Simulation summary

| crystal | symmetry | case | expt. | functional | remark | theoretical E$_g$ [eV] |
|---|---|---|---|---|---|---|
| rock-salt sodium bromide | Fm$\bar{3}$m | ε$_{biax}$ = +1% in the (111) plane | unstrained NaBr (Fm-3m): band gap 7.1 eV | GW (G0W0@LDA) | - | 6.5 |
| K$_2$GeAs$_2$ | P$\bar{4}$m2 | - | - | r2SCAN+rVV10 | - | 0.0 |
| Cs2TlScF6 | I4/m | - | - | HSE06 | - | 6.4 |
| SiS$_2$ (silicon disulfide) | P2$_1$/c | ε$_{biax}$ = +1.5% in the (100) plane | - | PBE+D3(BJ) | - | 3.0 |
| LaAuO2 | Pbcm | - | - | HSE06 | - | 1.0 |
| CsLi$_2$YF$_6$ | Fm$\bar{3}$m | - | - | HSE06 | - | 5.3 |
| In$_2$GaAlAs$_2$P$_2$ | Pmm2 | 2:2 superlattice | - | LDA | - | 0.8 |
| Zn$_2$SeTe | P$\bar{4}$m2 | - | ZnSe0.5Te0.5 (alloy, F-43m): band gap 2.12 eV | AM05 | - | 1.0 |
| Ga$_2$S$_3$ (gallium(III) sulfide) | R$\bar{3}$ | (11$\bar{2}$0) surface, 12.4 Å slab | bulk Ga2S3 (Cc): band gap 3.2 eV | HSE06@PBE | doubtful: the cells may differ in a second way, such as a distortion that only some of them made, so their differences needn't come from the stated change | 2.6 |
| Na$_2$(BF$_4$)(BH$_4$) | P1 | - | - | r2SCAN | - | 7.2 |
| Na$_2$O$_2$ (sodium peroxide) | P6$_3$/mmc | - | - | HSE06 | - | 3.9 |
| Mg$_2$HfO$_4$ | Fd$\bar{3}$m | - | - | r2SCAN+U | - | 5.2 |
| CsAu$_2$As | P4$_1$2$_1$2 | - | - | HSE06 | - | 1.9 |
| chalcopyrite NaPN$_2$ | I$\bar{4}$2d | (001) in-plane biaxial strain of +4.5%, no out-of-plane cell relaxation | - | GLLB-SC | - | 7.2 |
| KInO$_2$ | R$\bar{3}$m | - | - | HSE06 | - | 3.7 |
| RbTl$_2$ScF$_6$ | Fm$\bar{3}$m | - | - | G0W0 with spin-orbit coupling | - | 7.4 |